compound; space group; case; functional; remark; result; measured
F-43m ThNiSn(100) on Pnma Ca2Ge(100); -; -; r2SCAN+rVV10 with HSE06 band edges; -; "valence band offset (film relative to the substrate) -0.01 eV; conduction band offset (film relative to the substrate) -0.47 eV"; -
epsilon-ZrH2; I4/mmm; -; DFT-r2SCAN; -; bulk modulus B 138 GPa; bulk modulus 125 GPa
monoclinic La2Au2Zn3; C2/m, monoclinic; -; DFT-r2SCAN; -; N(EF) 0.51 per eV per atom; -
LiNi2IO6; R3; -; BEEF-vdW; doubtful: it includes the strain energy of another functional's geometry; ΔHf -0.81 eV atom⁻¹; -
orthorhombic MnC5O5I; Cmcm, orthorhombic; -; r2SCAN+U+rVV10 shifted to the HSE06 gap; -; "direct-transition absorption onset at α = 1 × 10⁴ cm⁻¹ 3.91 eV; calculated optical absorption onset relative to Eg 0.17 eV; direct-transition absorption onset at α = 10 × 10⁴ cm⁻¹ 5.06 eV; absorption coefficient at 589 nm from direct transitions 0.00 per μm; ideal solar cell efficiency for a 0.5 μm thick absorber with direct absorption only 0.1 %"; -
monoclinic Co2Ni5Rh4; C2/m, monoclinic; -; DFT-r2SCAN; -; "maximum ρλ over the transport axes 14.2 ×10⁻¹⁶ Ω m²; degree of transport spin polarisation 38 %"; -
tetragonal NiFeGaO4; P4_122, tetragonal; -; r2SCAN+U; -; "conduction-band density-of-states effective mass 5.1 m_e; effective density of states in the conduction band at 300 K 2.9e+20 cm^-3; separation between the lowest conduction band and the next one of the same spin 0.04 eV; effective mass of holes 3.0 m_e; valence band DOS mass 7.6 m_e; effective density of states for holes at T = 300 K 5.2e+20 cm^-3"; -
Ba5Mg; P4/mmm; -; DFT-r2SCAN; -; volume 59.0 Å³ per atom; -
zircon-type LuPO4; -; -; optB86b-vdW; -; "shear modulus of a randomly oriented polycrystal 71.9 GPa; isotropic Young's modulus 187 GPa; effective isotropic Poisson ratio 0.300; elastic stiffness constant C11 295 GPa; elastic stiffness constant C12 31.7 GPa; elastic stiffness constant C13 103 GPa"; shear modulus 73.3 GPa (Hill average of elastic constants measured by Brillouin scattering), Young's modulus 192.1 GPa (Hill average of elastic constants measured by Brillouin scattering), Poisson's ratio 0.31 (Hill average of elastic constants measured by Brillouin scattering), C11 320 GPa (Brillouin scattering), C12 36 GPa (Brillouin scattering), C13 115 GPa (Brillouin scattering)
monoclinic Ag3SbSe2S2; C2, monoclinic; Se_S, at the chemical potential limit most favorable to the defect; r2SCAN+rVV10 with HSE06 band edges; -; ΔHf (EF = E_VBM + Eg/2) -0.01 eV; -
rhombohedral Pd3Pt2Cu6; R-3m, rhombohedral; -; DFT-r2SCAN; metallic, and in good metals electrons carry most of the heat; "B/G ratio 2.70; longitudinal sound velocity vL 4.78 km/s; transverse sound velocity 2.38 km/s; average sound velocity 2.67 km/s; Debye temperature TD 336 K; κ_min 0.94 W/(m·K)"; -
In4GaAlP6; Cm; -; DFT-r2SCAN; -; ΔHf -0.44 eV atom⁻¹; -